rock-salt ScAs (Fm-3m) by DFT-PBEsol -> cell volume per atom 19.8 Å³ per atom; vs observed: volume 20.39 Å³/atom (diffraction)
NaAlSiS₄ (I-4) by DFT-PBEsol -> cell volume per atom 22.1 Å³ per atom
LiAgBr₂ (P4/mmm) by r²SCAN+rVV10 -> cell volume per atom 22.6 Å³ per atom
MgNiN (P-6m2) by DFT-r2SCAN -> cell volume per atom 13.6 Å³ per atom